The measured ionization energy of holmium (Ho) is 6.02 eV.

Cm has an ionization energy of 5.99 eV.

In the gas phase, hafnium (Hf) has an ionization energy of 6.83 eV as a free atom.

The ionization energy of terbium (Tb) is 5.86 eV.

Neon (Ne) has an ionization energy of 21.56 eV.

Uranium (U)'s ionization energy is 6.19 eV.